Within EAM (force field), bcc Na (at 6 GPa) is found to have a mean atomic volume of 25.7 Å³ per atom. Measurements on Na (Im-3m) at ambient pressure find a volume of 37.98 Å³/atom (78 K, diffraction).
Within r²SCAN, tetragonal LiScS₂ in P4/mmm, No. 123 is found to have a mean atomic volume of 17.4 Å³ per atom.
triclinic CrUO₅(SO₄) in P1̄, No. 2 was studied in r2SCAN+rVV10, where its mean atomic volume equals 14.4 Å³ per atom.
Within GGA-PBE, B2 MgAu in Pm-3m is found to have a mean atomic volume of 18.0 Å³ per atom. Measurements on MgAu (Pm-3m) find a volume of 17.48 Å³/atom (diffraction).
cristobalite-type BPO₄ (+1% biaxial strain in the (110) plane) was studied in GGA-PBEsol, where its mean atomic volume equals 10.8 Å³ per atom. In experiments on unstrained BPO4 (I-4), the volume is 10.38 Å³/atom (diffraction).
triclinic HBr₂ in P1̄, No. 2 was studied in r2SCAN+rVV10, where its mean atomic volume equals 24.8 Å³ per atom.
orthorhombic Co₅Ni₃B₇ in Pmm2, No. 25 was studied in r²SCAN, where its mean atomic volume equals 8.0 Å³ per atom.
orthorhombic Li₂CrO₃ in Cmc2₁, No. 36 was studied in r2SCAN+U, where its mean atomic volume equals 10.6 Å³ per atom.
Within r2SCAN+rVV10, monoclinic Cs₄CdP₂ in C2/m, No. 12 is found to have a mean atomic volume of 43.7 Å³ per atom.
hexagonal Na₄AgAuBi₂ in P6̄m2, No. 187 was studied in r2SCAN+rVV10, where its mean atomic volume equals 26.2 Å³ per atom.
BaFeCoGe2 in P4/nmm was studied in r²SCAN, where its mean atomic volume equals 20.7 Å³ per atom.
Within RPBE, cubic AlGa₂ in Fm3̄m, No. 225 is found to have a mean atomic volume of 20.9 Å³ per atom.